crystal & symmetry & system & method & remark & result & observed \\
\hline
Mg₂HgIn & P4/mmm & - & r2SCAN & - & average volume per atom 22 Å3/atom & - \\
DyPtAuIn & P4/nmm & - & PBE & - & average volume per atom 21 Å3/atom & - \\
rock salt NbC & - & at 6 GPa & RPBE & - & DOS within ~0.2 eV of E_F 0.368 states/eV per atom; Fermi-surface average of v_F 8.071 10⁵ m/s; orientationally averaged unscreened plasma frequency 7.492 eV; ⟨ρλ⟩ (orientational average) 7.141 10⁻¹⁶ Ω m² & - \\
PrZrN2 & R-3m & - & r2SCAN & - & mass per unit volume 7.50 g/cm3; ΔE vs. competing phases -8 meV/atom; DOS at the Fermi level 0.25 per eV per atom & - \\
CaCu₂Ga & R3̄m & - & PBEsol & - & mass per unit volume 5.32 g/cm3; DOS at the Fermi level 0.41 per eV per atom & - \\
zinc blende GaP & - & biaxially strained by +2.4% in the (001) plane & RPBE+D3 & - & calculated band-gap energy 1.3 eV & unstrained GaP (zincblende, F-43m): band gap = 2.25 eV (300 K) \\
Li₂CaMg₂Cd₅ & P4/mmm & - & r2SCAN & - & average volume per atom 21 Å3/atom & - \\
fluorite-type PtIn₂ & - & - & LDA & - & DOS within ~0.2 eV of E_F 0.372 states/eV per atom; Fermi-surface average of v_F 11.49 10⁵ m/s & - \\
ordered Sc₀.₅Al₀.₅N & R3̄m & biaxially strained by +0.8% in the (0001) plane & PET-OMAD-S+D3(BJ) (machine-learned potential) & - & average volume per atom 10 Å3/atom & - \\
Ti₂TaB₄ & Imm2 & - & phonons alone in r2SCAN, at 300 K & - & electron MFP at 300 K from r²SCAN 14.5 nm & - \\
KNaMnI4 & I-4 & - & r2SCAN & - & average volume per atom 51 Å3/atom & - \\
ZnBr₂ & P6₃mc & - & r2SCAN+rVV10 & - & mass per unit volume 5.00 g/cm3; ΔE vs. competing phases 42 meV/atom; E_coh 2.52 eV per atom & ZnBr2 (I41/acd): density = 4.219 g/cm³ (277 K), cohesive energy = 159.6 kcal/mol (298 K) \\
perovskite BaZrS3 & Pnma & - & r2SCAN & - & magnetization M 0.0 μB/atom & - \\
rock salt SrS & Fm3̄m & - & LDA & - & average volume per atom 26 Å3/atom & volume = 27.14 Å³/atom (diffraction) \\
ordered Sn₀.₅Ge₀.₅STe₀.₇₅Se₀.₂₅ & - & atomically thin sheet & HSE06 & doubtful: this k-mesh is coarse for a metal & electron work function 5.4 eV & - \\
HfMoRe & Imma & - & linear response in PBEsol & - & electron-phonon mass enhancement parameter λ 0.68 & - \\